Q: What does r2SCAN give for N7Sr5W2 (P-1)?
A: The bulk modulus B is 74 GPa.

Task: estimate the r2SCAN result for AlO4V (Cmcm).
Answer: constant-volume specific heat (Cv, 298 K) 0.712 J g⁻¹ K⁻¹

Q: What does r2SCAN give for GaH6Li3 (P2_1/c)?
A: The electron effective mass for density of states calculations is 0.55 mₑ, the effective density of states at the conduction band edge at room temperature is 1e+19 cm^-3, the energy offset of the second conduction band from the first is 1.43 eV, the m_h is 2.1 mₑ, the m*_DOS,h is 4.2 mₑ and the effective density of states in the valence band at room temperature is 2.2e+20 cm^-3.

Q: What does r2SCAN+D3 give for tetragonal Si3Ta5?
A: The volume per atom is 15.6 Å^3/atom.
Measurements on it find a volume of 15.76 Å³/atom (diffraction).